Experiment gives CuKF3 (I4/mcm) a = 5.855, c = 7.852 Å (tetragonal distorted perovskite, X-ray diffraction). LAK gives perovskite CuKF3 (No. 140) a lattice parameter a of 5.831 Å and a unit-cell parameter c of 7.873 Å.
r2SCAN predicts that In8N7As (Pm) has a lattice parameter a of 6.317 Å, a b of 3.605 Å and a unit-cell parameter c of 11.86 Å.
Measurements on Ni3N (P6322) find a = 4.594, c = 4.325 Å (powder X-ray diffraction). Measurements on Ni3N (hexagonal, P6322) find a density of 7.66 g/cm³. PBEsol gives hexagonal Ni3N a lattice parameter a of 4.546 Å, a unit-cell parameter c of 4.239 Å, a crystal density of 8.320 g/cm^3 and a mean NN distance of 1.857 Å.
In experiments on In (I4/mmm), a = 3.252, c = 4.946 Å (tetragonal, 299 K). PBE predicts that body-centered tetragonal In has a lattice parameter a of 3.334 Å and a unit-cell parameter c of 4.950 Å.
Measurements on YRh2 (Fd-3m) find a = 7.459 Å (C15 Cu2Mg type). PBEsol gives YRh2 (Fd-3m) a lattice parameter a of 7.444 Å.
r2SCAN gives GeSi3O8 (C2/m) a lattice parameter a of 8.468 Å, a b of 5.444 Å, a unit-cell parameter c of 4.245 Å, a crystal density of 4.835 g/cm^3, a mean NN distance of 1.772 Å and a cell angle beta (conventional cell) of 90.44 degrees.
Experimentally, BaY2CuO5 (Pnma) has a = 12.179, b = 5.659, c = 7.133 Å (diffraction, on the paper's own axes). RPBE predicts that BaY2CuO5 (Pnma) has a lattice parameter a of 12.342 Å, a b of 5.748 Å and a unit-cell parameter c of 7.350 Å.
r2SCAN gives Pd9CuSn2 (P4/mmm) (-2% uniaxial strain along [110]) a lattice parameter a of 3.947 Å, a unit-cell parameter c of 11.88 Å, a crystal density of 11.30 g/cm^3, a mean NN distance of 2.745 Å, a minimum distance from Sn to its nearest neighbors of 2.765 Å and a distance from Sn to its farthest first-shell neighbor of 2.858 Å.
r2SCAN0 predicts that orthorhombic Sr2Si5N8 (No. 31) has a lattice parameter a of 5.679 Å, a b of 6.805 Å and a unit-cell parameter c of 9.284 Å.
As measured, SnTiNi2 (Fm-3m) has a = 6.089 Å (diffraction). LAK gives cubic SnTiNi2 (No. 225) a lattice parameter a of 6.156 Å.
r2SCAN predicts that Cr substituting for Nb in C40 NbSi2 (P6422) (16.7% Cr) has a lattice parameter a of 4.754 Å, a unit-cell parameter c of 6.527 Å, a ⟨d⟩ from the doped site to its 10 NNs of 2.641 Å and a relative change in mean atomic volume of -3.027 %.
r2SCAN predicts that orthorhombic ordered Sc0.75Al0.25N (No. 65) (-1% (001) biaxial strain) has a lattice parameter a of 6.154 Å, a b of 8.762 Å, a unit-cell parameter c of 3.132 Å, a crystal density of 4.285 g/cm^3, a mean NN distance of 2.166 Å and a minimum distance from Sc to its nearest neighbors of 2.192 Å.